DFT results

[r²SCAN] Nb12Sn3Bi (Fm-3, no. 202): mean atomic volume = 19 Å3/atom
[r2SCAN+rVV10 with HSE06 band edges] vertical Mo0.5W0.5Se2/MoTe2 heterostructure of monolayers (remark: this method failed a lab check: barrier for holes): hole barrier from MoTe2 into Mo0.5W0.5Se2 = 0.331 eV
[HSE] TmCuZnAs2 (P3m1) (remark: 4f levels left out): theoretical VBM–CBM gap = 0.5 eV
[r²SCAN] SrW6S8 (R-3, no. 148): formation energy from the elements = -0.8 eV per atom
[r2SCAN+rVV10] HfTe2(0001) [P-3m1] grown on Ca3AsN(110) [Pnma]: shortest distance across the interface = 3.11 Å, dipole potential step across the interface = 2.22 eV
[r²SCAN] α-B6O: mean atomic volume = 7 Å3/atom; vs observed: volume = 7.37 Å³/atom (diffraction)
[WC] HfCrSi2C4 (P3m1, no. 156) (remark: doubtful: it includes the strain energy of another functional's geometry): formation energy from the elements = 0.1 eV per atom
[r²SCAN] SrMg2GaGe (I4mm, no. 107): formation energy from the elements = -0.5 eV per atom
[r²SCAN] TlTc(SO4)2 (R-3, no. 148): theoretical VBM–CBM gap = 0.7 eV
[r2SCAN+rVV10] Rb3Pb2SnCl9 (P-3m1, no. 164): electric field gradient Vzz at Pb = 2.21 ×10²¹ V/m², η of the EFG at Pb = 0.00, electric field gradient Vzz at Sn = -1.61 ×10²¹ V/m², η of the EFG at Sn = 0.00
[r²SCAN] CuAg6 (C2/m, no. 12): bulk resistivity times mean free path along the axis where the product is largest = 9.43 ×10⁻¹⁶ Ω m²
[r²SCAN] Fr2LiPd3F12 (R-3m, no. 166): E_hull = 13 meV/atom, density = 5.59 g/cm³, formation energy with SOC = -2.077 eV per atom
[r²SCAN] CdSbS2Cl (Pnma): elastic constant C44 = 23.2 GPa, elastic constant C55 = 17.6 GPa, elastic constant C66 = 18.4 GPa
[r2SCAN+rVV10 shifted to the HSE06 gap] C18H12F4 (P-1): E_onset (direct absorption, α = 10/μm) = 2.25 eV, α at 589 nm (direct transitions only) = 0.00 per μm, ideal solar cell efficiency for a 0.5 μm thick absorber with direct absorption only = 15.9 %
[HSE] InAlI4 (I-4, no. 82): theoretical smallest direct band-gap energy Eg,dir = 3.97 eV, theoretical band gap with SOC = 3.66 eV, density = 3.49 g/cm³, E_hull (compound itself excluded from the hull) = 27 meV/atom
[r2SCAN+rVV10] C12H8CoCuN8O4 (C2/c, no. 15): dE_g/dP = -31.6 meV/GPa, theoretical bandgap volume deformation potential αV = 0.36 eV, theoretical rate of change of the minimum vertical gap with the natural logarithm of volume = 0.35 eV, logarithmic derivative of the magnetic moment with respect to volume = 0.00, bulk modulus = 11.3 GPa
[r²SCAN] YCrAl5 (P4/mmm, no. 123): Im ε_inter at ħω = 0.5 eV = 26, Im ε_inter at ħω = 0.75 eV = 23, Im ε_inter at ħω = 1 eV = 17, Im ε_inter at ħω = 1.25 eV = 18, Im ε_inter at ħω = 1.5 eV = 21, Im ε_inter at ħω = 2 eV = 19
[r²SCAN] Cs2H2SiP4O14 (P-1, no. 2): per-atom electron population of the occupied P(3p) states = 1.1, mean energy of the filled phosphorus 3p states measured from the valence band edge = -5.70 eV, per-atom electron population of the occupied O(2p) states = 5.0, mean energy of the filled oxygen 2p states measured from the valence band edge = -3.11 eV
[HSE] Cs2Cd2SnTe4 (C2/m, no. 12), (010) surface, d_slab = 9.3 Å: average distance from each atom to its closest neighbor = 3.011 Å, film thickness measured between the outermost atomic centers = 7.428 Å, minimum atomic pair distance r_min = 2.679 Å
[HSE06 + spin-orbit coupling] ZnSnSbAs (Cc): intrinsic carrier conc. (T = 300 K) = 1.4e+14 per cm³, intrinsic carrier conc. (T = 600 K) = 4.4e+16 per cm³, intrinsic carrier conc. (T = 900 K) = 5.5e+17 per cm³
[r2SCAN+rVV10 shifted to the HSE06 gap] Y(OH)2Cl (P21/m, no. 11): long-wavelength index of refraction = 1.80, ion-clamped dielectric constant = 3.25, index of refraction n for 589 nm light = 1.83, long-wavelength refractive-index anisotropy = 0.056, optical anisotropy Δn (589 nm) = 0.058, reciprocal dispersive power = 53
[r2SCAN + spin-orbit coupling] TlMnCrI6 (P312, no. 149): total spin magnetisation (μ₀M_spin) = 0.27 T
[r²SCAN] Li6Sb2S7 (C2/m, no. 12): formation energy from the elements = -1.0 eV per atom
[HSE] MgRhF5 (C2/c, no. 15): theoretical smallest direct band-gap energy Eg,dir = 3.62 eV, theoretical band gap with SOC = 3.57 eV